compound & symmetry & case & expt. & theory & remark & mean atomic volume [Å^3/atom] \\
\hline
KBe$_{2}$BO$_{3}$F$_{2}$ & R32 & (10$\bar{1}$0)-plane biaxial strain: -2.25% & unstrained KBe2BO3F2 (R32): volume = 11.78 Å³/atom (diffraction) & PET-MAD-S 1.6 (machine-learned potential) & - & 11.2 \\
BiAlRuTe$_{5}$ & C2/m & - & - & r²SCAN+rVV10 & - & 29.6 \\
V$_{5}$Se$_{2}$ & I4/mmm & - & - & vdW-DF3-opt1 & - & 15.2 \\
Ca$_{3}$MgGa$_{2}$ & P4/mmm & - & - & DFT (r2SCAN) & - & 26.4 \\
LaAg$_{2}$F$_{6}$ & C2/m & - & - & DFT (r2SCAN) & - & 17.4 \\
CsCu$_{2}$I$_{3}$ & Cmcm & - & volume = 34.94 Å³/atom (diffraction) & revPBE & - & 41.9 \\
Hg$_{2}$Sn$_{2}$As$_{3}$Sb & C2 & - & - & MACE-MPA-0 (machine-learned potential) & - & 30.9 \\
KMnCl$_{3}$ & P2$_{1}$/m & - & - & DFT (PBEsol) & not the ground state & 30.4 \\
SrCoO$_{2}$F & P$\bar{1}$ & nonmagnetic calculation & - & r²SCAN+U & - & 12.7 \\
NiCu$_{3}$Al & Cm & - & - & DFT (r2SCAN) & - & 11.9 \\
InCrBr6 & C2 & - & - & r²SCAN+U+rVV10 & - & 28.9 \\
CaGa$_{2}$Se$_{2}$Te$_{2}$ & Cccm & (001)-plane biaxial strain: +3.6% & - & DFT (r2SCAN) & - & 30.5 \\
Ba$_{7}$Au$_{4}$P & Cm & - & - & DFT (r2SCAN) & - & 40.2 \\
MgIr2Sn2 & Pmmn & - & - & DFT (PBEsol) & - & 18.6 \\
CuSc$_{2}$Te$_{2}$F$_{4}$ & C2/m & - & - & r²SCAN+rVV10 & - & 20.0 \\
La$_{4}$AgAuN & Cmcm & - & - & DFT (r2SCAN) & - & 27.8 \\
Mg$_{2}$Sn$_{3}$Se$_{8}$ & P$\bar{3}$m1 & - & - & r²SCAN+rVV10 & - & 24.6 \\
InGeTe3 & P-31m & - & - & r²SCAN+rVV10 & - & 32.0 \\
Sc2HfCu & P4/mmm & -1% uniaxial strain along [001] & - & hybrid DFT (HSE06) & - & 20.5 \\
Li6CrH8 & Fm-3m & - & - & DFT (r2SCAN) & - & 8.8 \\
Sc2SeTe2 & R-3m & +2.4% biaxial strain in the (0001) plane & - & rVV10 & - & 29.0 \\
SrZn2Sb2 & P-3m1 & - & volume = 27.06 Å³/atom (diffraction) & PET-MAD-S 1.6 (machine-learned potential) & - & 27.2 \\
In5SbAs4 & I4/mmm & at 0.5 GPa & - & PET-OMAD-S (machine-learned potential) & - & 23.5 \\
ScSb$_{2}$ & I4/mcm & - & - & vdW-DF-C09 & - & 24.5 \\